First-principles data

mcbirneyite (Cu3V2O8) / r2SCAN+U / volume: 11.9 Å^3/atom [experimental value: volume = 11.98 Å³/atom (diffraction)]